Compound & Space group & System & experiment & Theory & Computed E$_{gap}$ [eV] \\
\hline
rhombohedral zinc metatitanate (ZnTiO$_{3}$) & R$\bar{3}$, no. 148 & R-3 order with 38% unlike pairs & ZnTiO3 (c-ZnTiO3): optical gap = 3.36 eV (assigned to this phase in a multiphase sol-gel powder, DR UV-vis) & HSE06 & 4.09 \\
orthorhombic Cu$_{2}$SiS$_{3}$ & Imm2, no. 44 & - & Cu2SiS3 (Cc): band gap = 2.56 eV (powder) & HSE06 & 1.15 \\